First-principles data

orthorhombic SrZnO2 (Cmcm) was studied in HSE06, where its computed band gap equals 3.72 eV. Experimentally, SrZnO2 (Pnma) has a band gap of 3.95 eV (nanostructure, optical absorption edge).
monoclinic Bi2S2Te (C2/m) (uniaxial strain ε = +1.5% along [100]) was studied in GLLB-SC, where its computed band gap equals 2.21 eV.
Within rVV10, triclinic C16H11IO (P1) (2 GPa) is found to have a computed band gap of 1.70 eV.
Within WC, trigonal YGaGe (P3m1) is found to have a computed band gap of 0.00 eV.